Calculated properties

At the LC-ωPBE level, K₂AuCoO₄ (space group No. 6) shows a largest on-site spin moment of 1.753 μ_B. At the BEEF-vdW level, the (112̄0) surface plane of heterogenite-3R (HCoO₂) (11.4 Å film) shows a largest on-site spin moment of 2.571 μ_B. At the HSE12 level, Cs₂KCuF₆ double perovskite (-1.6% biaxial strain in the (111) plane) shows a largest on-site spin moment of 1.352 μ_B, an E(ε) − E(0) of 1.795 meV atom⁻¹ and a mean in-plane normal stress in the tension-positive convention of -1.004 GPa. At the DFT (r2SCAN) level, CuMn₂Se₄ (space group No. 227) (spins up-up-down-down) shows a largest on-site spin moment of 3.720 μ_B. At the DFT (r2SCAN) level, Sr2MnGe2OS6 (space group P-421m) (spins alternating (100) planes) shows a largest on-site spin moment of 4.325 μ_B and an E − EFM (FM-initialized reference) of -12.48 meV per Mn atom. According to DFT (r2SCAN), SbTiO₃ (space group No. 160) has a largest on-site spin moment of 0.849 μ_B. According to DFT-PBEsol, In₂MnNiO₆ (space group No. 14) has a largest on-site spin moment of 2.668 μ_B. In experiments on In2MnNiO6 (P21/c), the ordered moment is 3 μB (for Mn, 1.5 K, neutron powder diffraction). According to DFT-PBEsol, Bi₂FeAlO₆ (space group No. 148) (remark: not the ground state) has a largest on-site spin moment of 3.899 μ_B. At the MGGAC level, Pb₂FeNbO₆ (space group No. 225) shows a largest on-site spin moment of 4.215 μ_B. Experiment gives PbFe0.5Nb0.5O3 (alloy, rhombohedral perovskite, R3) an ordered moment of 2.55 μB (polycrystal, for Fe, 4.2 K, neutron diffraction). At the rSCAN level, BaFePtO₆ (space group No. 163) (spins alternating (0001) planes) shows a largest on-site spin moment of 2.319 μ_B. At the DFT (r2SCAN) level, RuAg2Cu3 (space group P3m1) (-1.2% biaxial strain in the (0001) plane) (remark: doubtful) shows a largest on-site spin moment of 1.019 μ_B. According to optB86b-vdW, Fe₅Ir (space group No. 38) (remark: doubtful) has a largest on-site spin moment of 0.000 μ_B.